Calculated properties

crystal & symmetry & case & observed & theory & remark & result \\
\hline
hexagonal lanthanum fluoride sulfide (LaSF) & P6$_{3}$/mmc, #194 & - & LaSF (P4/nmm): band gap 2.71 eV (powder, diffuse reflectance) & PBEsol+SOC & - & theoretical band gap 1.7 eV \\
Sc2Pd2GaAl3 & Cm & - & - & r²SCAN & - & interband ε2 (3 eV) 11; interband ε2 (5 eV) 10 \\
anti-Ruddlesden-Popper Sr$_{4}$Sb$_{2}$O & - & - & - & r2SCAN0 & - & volume 30 Å³ per atom \\
Ba2YOsO6 & Fm-3m & at 300 K & - & r²SCAN & - & cubic forces at classical thermal displacements percent of harmonic 16; four phonon percent of heat carrying phonons scattering 18; tunnelling percent of conductivity 3 \\
tetragonal MgZn$_{3}$Se$_{4}$ & I$\bar{4}$2m, #121 & neutral Zn monovacancy (VZn), Wyckoff position 2b (0, 0, 0.5), in the Zn-rich limit & - & r²SCAN & - & unrelaxed formation energy 4.12 eV; change of net moment 1.9 μB \\
tetragonal Mg$_{4}$Hf$_{12}$ON$_{15}$ & I4/mmm, #139 & NSP calculation & - & r²SCAN & - & density 11.33 g/cm³; cohesive energy 6.81 eV/atom; states at Fermi level 0.162 per eV per atom \\
cubic Ra$_{2}$LuIrO$_{6}$ & Fm$\bar{3}$m, #225 & - & - & r²SCAN & - & states at Fermi level with spin-orbit coupling 0.29 per eV per atom \\
monoclinic Cu$_{2}$ZnSnSe$_{3}$Te & Cm, #8 & - & - & r²SCAN & - & volume 24 Å³ per atom \\
orthorhombic Y$_{2}$Cu$_{5}$Zn$_{5}$ & Pmmm, #47 & - & - & r²SCAN & - & permittivity at 633 nm (ε1) -13; permittivity at 633 nm (ε2) 8.1 \\
Fdd2 PdF4(110) on Pmc21 InGaN2(010) [wurtzite (10-10)] & - & - & - & r2SCAN+rVV10 with HSE06 band edges & - & valence offset (film less substrate) -1.13 eV; conduction offset (film less substrate) 0.24 eV \\
monoclinic Na$_{2}$Al$_{2}$SnS$_{6}$ & C2/m, #12 & - & - & r2SCAN shifted to the HSE06 gap & - & refractive index at 589 nm (perpendicular to the ab plane) 2.26; refractive index at 589 nm (along b) 2.46; refractive index at 589 nm (along a) 2.46 \\
monoclinic BaSc$_{2}$F$_{8}$ & C2/m, #12 & at T = 300 K & - & r²SCAN & - & cubic forces at classical thermal displacements percent of harmonic 17; four phonon percent of heat carrying phonons scattering 6; tunnelling percent of conductivity 20 \\
EuZn2 & Imma & - & - & r²SCAN & metallic, and in good metals electrons carry most of the heat & bulk over shear modulus 2.56; longitudinal sound speed 3.15 km/s; transverse sound speed 1.60 km/s; mean sound speed 1.79 km/s; Debye temperature 191 K; minimum lattice thermal conductivity 0.46 W/(m K) \\
tetragonal BaSrZn & P4/mmm, #123 & - & - & r²SCAN & - & volume 41 Å³ per atom \\
orthorhombic In$_{3}$AlP$_{2}$As$_{2}$ & Amm2, #38 & +0.5% axial strain in the [001] direction & - & DD-r2SCANH & - & theoretical band gap 1.5 eV \\
orthorhombic sodium tetrachloroberyllate (Na$_{2}$BeCl$_{4}$) & Pnma, #62 & - & - & r²SCAN & - & nearest neighbours (Be–Cl) 2.02 Å; nearest neighbours (Na–Cl) 2.73 Å \\
orthorhombic Sr$_{2}$RhPtSn$_{4}$ & Amm2, #38 & - & - & r²SCAN & - & interband ε2 (3 eV) 12; interband ε2 (5 eV) 6.9 \\
cubic cadmium(II) selenide(331) surface & F$\bar{4}$3m, #216 & - & - & r2SCAN+rVV10 & may be polar & surface energy 0.6 J/m² \\
Cr3Si-type Nb$_{3}$Pt(110) surface & - & top layer Nb, then Nb and Pt & - & r²SCAN & - & work function 4.0 eV \\
tetragonal ZrO$_{2}$ (001) covered by tetragonal XeF$_{2}$ (101) & - & - & - & r2SCAN+rVV10 & - & work of separation 0.527 J/m²; shortest distance across 2.48 Å; interface dipole -0.819 eV \\
K4UO2(PO4)2 & P42/nmc & (001) surface & - & r²SCAN & - & surface ionization energy 5.5 eV \\
YCd4O(BO3)3 & Cm & on the r2SCAN structure & - & DD-RSH-CAM with spin-orbit coupling & - & theoretical band gap 5.3 eV \\
monoclinic NbNi$_{2}$TeSe$_{2}$ & P2$_{1}$/m, #11 & - & - & r2SCAN+rVV10 & - & states at the Fermi level per eV per atom of its element (Ni 3d) 0.51; states at the Fermi level per eV per atom of its element (Nb 4d) 0.39; states at the Fermi level per eV per atom of its element (Te 5s) 0.009; states at the Fermi level per eV per atom of its element (Te 5p) 0.37; states at the Fermi level per eV per atom of its element (Se 4p) 0.17 \\
orthorhombic EuRhH$_{5}$ & P2$_{1}$2$_{1}$2$_{1}$, #19 & - & - & r²SCAN & - & volume 10 Å³ per atom \\